Computed values

PET-OMAD-S (machine-learned potential) predicts that B11 TiAu (space group P4/nmm) (-3% biaxial strain in the (110) plane) has a volume per atom of 15.7 Å³ per atom. Experiment gives unstrained TiAu (Pm-3m) a volume of 17.23 Å³/atom (diffraction).
r2SCAN meta-GGA gives the (30-31) surface of D019 MoRh3 (space group P63/mmc) a workfunction of 4.87 eV.
r2SCAN meta-GGA predicts that a (210)-oriented tetragonal sulphur trioxide surface (space group I-42d) has a γ_surf of 0.02 J/m2.
r2SCAN meta-GGA gives trigonal Au2ZnGa2 (space group P-3m1) an occupation n_4p per Ga atom of 2.4 and a barycentre of the filled part of the Ga 4p band referenced to the Fermi energy of -4.34 eV.
r2SCAN meta-GGA gives the (010) surface of TaNb2Au (space group Cmmm) a γ_surf of 2.15 J/m2.
r2SCAN+rVV10 shifted to the HSE06 gap gives monoclinic K2Sc2ZrSe6 (space group C2/m) a n(589 nm, E ⊥ ab) of 2.48, a n (E ∥ a, λ = 589 nm) of 3.01 and a refractive index along the b axis at 589 nm of 3.01.
PET-OMat-S (machine-learned potential) gives monoclinic Pr2Ru2Al2C (space group C2/m) a heat of formation of -0.48 eV/atom.
r2SCAN+SOC predicts that electron carriers in monoclinic YWN3 (space group C2/c) has a Seebeck coefficient (1e+18 cm⁻³ doping, 900 K) of -794 μV/K, a Seebeck coefficient (1e+19 cm⁻³ doping, 900 K) of -595 μV/K, a Seebeck coefficient (1e+20 cm⁻³ doping, 900 K) of -397 μV/K and a Seebeck coefficient (1e+21 cm⁻³ doping, 900 K) of -202 μV/K.
HSE06 hybrid DFT gives cubic MnCo2Sn (space group Fm-3m) (ε_[110] = -3%, uniaxial) (remark: doubtful) a lowest zone-center optical phonon frequency (negative if imaginary) of 151.8 1/cm.
r2SCAN meta-GGA gives NbNi6In (space group P4/mmm) a ħω_p (intraband, unscreened) of 2.33 eV, a minimum unscreened plasma energy over polarizations of 2.20 eV, a position of the lowest plasmon resonance of 14.42 eV, a localised surface plasmon Q factor (−ε1/ε2) for 633 nm light of 0.45, an opaque-surface solar absorptance α_sol of 34 % and a visible light transmittance of a 10 nm film of 17 %.
r2SCAN+rVV10 gives monoclinic Tl2Cr2TaSe6 (space group C2/m) an electronic density of states N(EF) with SO coupling of 0.22 per eV per atom.
r2SCAN+rVV10 with HSE06 band edges gives monoclinic LuNbO4(010) deposited on rhombohedral GeSb2Te4(0001) a valence-band offset (LuNbO4 minus GeSb2Te4) of -3.83 eV.